First-principles data

We ran r²SCAN on PdCu2Au2 (Cmc2_1, orthorhombic) and found that its mean net atomic charge of Pd from Bader analysis is -0.09 e, its mean net atomic charge of Cu from Bader analysis is 0.34 e and its mean net atomic charge of Au from Bader analysis is -0.29 e.
We ran r²SCAN on CoIr3 (C2/m, monoclinic) and found that its stiffness matrix element C46 is 39.0 GPa.
When electrons in Ga7Se10 (R32, rhombohedral) is calculated with r²SCAN + SOC, the (PF/τ)_max (300 K) is 13 ×10¹⁰ W/(m K² s), the (PF/τ)_max (600 K) is 18 ×10¹⁰ W/(m K² s) and the (PF/τ)_max (900 K) is 20 ×10¹⁰ W/(m K² s).
We ran r²SCAN on K(H2SO4)(HSO4) (P2_1/c, monoclinic) and found that its K_0 is 16 GPa.
We ran LDA on BaPbHfZrO6 (Cm, monoclinic) and found that its direction-averaged optical dielectric constant is 5.396 and its polarization-averaged long-wavelength refractive index is 2.323.
We ran r²SCAN on CeCuSi (P6_3/mmc, hexagonal) and found that its shear modulus μ is 52.4 GPa, its Young's modulus is 129 GPa, its Poisson's coefficient ν is 0.23, its density is 6.26 g/cm3, its hydrostatic bulk modulus is 79.1 GPa and its universal anisotropy index A^U is 0.23.
When M-Nb2O5 (I4/mmm) is calculated with r²SCAN (remark: has imaginary modes), the lowest phonon frequency ω_min (imaginary shown as negative) is -85 1/cm and the frequency of the highest phonon mode is 1021 1/cm.
We ran r²SCAN on Ca3Cu2In7 (R-3m, rhombohedral) and found that its spectral reflectance R(λ) at 450 nm is 62 %, its spectral reflectance R(λ) at 550 nm is 63 %, its spectral reflectance R(λ) at 633 nm is 66 % and its spectral reflectance R(λ) at 650 nm is 66 %.
When PdBe4Al (F-43m, cubic) is calculated with r²SCAN, the unscreened Drude plasma energy is 5.50 eV, the lowest plasmon energy is 19.57 eV, the threshold photon energy ħω_ib for interband absorption is 0.98 eV, the absorptance averaged over the solar spectrum in the opaque limit is 53 %, the visible transmittance T_vis at a film thickness of 10 nm is 32 % and the interband ε_2 averaged over 800–2500 nm is 3.1.
When CuMnCr2O6 (R3) is calculated with r²SCAN+U, the formation energy per atom is -1.88 eV/atom.
We ran r²SCAN+rVV10 with HSE06 band edges on R3m InGaZnO4(11-20) on R-3m Sb2Te3(0001) and found that its VBO (InGaZnO4 − Sb2Te3) is -1.80 eV and its CBO (InGaZnO4 − Sb2Te3) is 0.976 eV.
We ran r²SCAN on LaZrSbO6 (P-31c, trigonal) and found that its nearest-neighbour Sb–O distance is 1.99 angstrom, its nearest-neighbour Zr–O distance is 2.10 angstrom and its nearest-neighbour La–O distance is 2.47 angstrom.
When MnGa2S4 (manganese gallium sulfide) (Pm, monoclinic) is calculated with r²SCAN, the magnetic moment is 0.00 μB/atom.
We ran HSE06 on RbLiTeBr4Cl2 (C2, monoclinic) (keeping the CsLiTeBr4Cl2 lattice) and found that its CBM effective mass is 1.81 m0.
We ran r²SCAN + SOC on Tl2AgInF6 (Fm-3m, cubic) and found that its r2SCAN-calculated gap including spin-orbit effects is 2.40 eV.
In experiments on NaLiTe (Pnma), the volume is 25.07 Å³/atom (diffraction). We ran optB86b-vdW on NaLiTe (P42/mmc) and found that its volume per atom is 27.9 Å^3/atom.
When AgAl (R-3m) is measured, the volume is 17.18 Å³/atom (diffraction). We ran rVV10 on AgAl (Cmme, orthorhombic) and found that its volume per atom is 17.2 Å^3/atom.
When alpha-trilithium borate (evaluated at temperature T = 300 K) is calculated with r²SCAN, the phonon thermal conductivity in the a direction inside one 100 nm grain is 6.1 W m-1 K-1, the single-grain lattice thermal conductivity κ_l (b axis, 100 nm grain) is 4.3 W m-1 K-1 and the κ_L along c in a single 100 nm grain is 5.6 W m-1 K-1.
When PbGe3C2 (P3m1) (at 5 GPa) is calculated with r²SCAN, the unit cell dimension a is 3.608 angstrom, the c-axis length is 9.043 angstrom, the density is 7.314 g/cm3, the mean nearest-neighbour distance is 2.035 angstrom and the average of the 3 shortest interatomic distances from the Pb site is 2.256 angstrom.
We ran HSE06 on Li10Mg2O7 (C2/m, monoclinic) and found that its magnetic moment is 0.00 μB/atom.
We ran LDA on SrMg2N2 (P-3m1, trigonal) and found that its calculated VBM–CBM gap is 1.83 eV.
When InAlPAs (R3m, rhombohedral) (+1% isotropic strain within the (0001) plane) is calculated with GFN1-xTB (tight binding), the elastic strain energy is 1.741 meV per atom and the mean in-plane stress (negative in compression) is 1.174 GPa.
We ran r²SCAN on SrZnOTe (P6_3mc, hexagonal) and found that its CBM effective mass is 0.22 m0.
When electrons in ReTe2 (P-1) is calculated with HSE06 + SOC, the thermoelectric power at 300 K and a carrier density of 1e+18 cm⁻³ is -587 μV/K, the thermoelectric power at 300 K and a carrier density of 1e+19 cm⁻³ is -390 μV/K, the thermoelectric power at 300 K and a carrier density of 1e+20 cm⁻³ is -204 μV/K and the thermoelectric power at 300 K and a carrier density of 1e+21 cm⁻³ is -66 μV/K.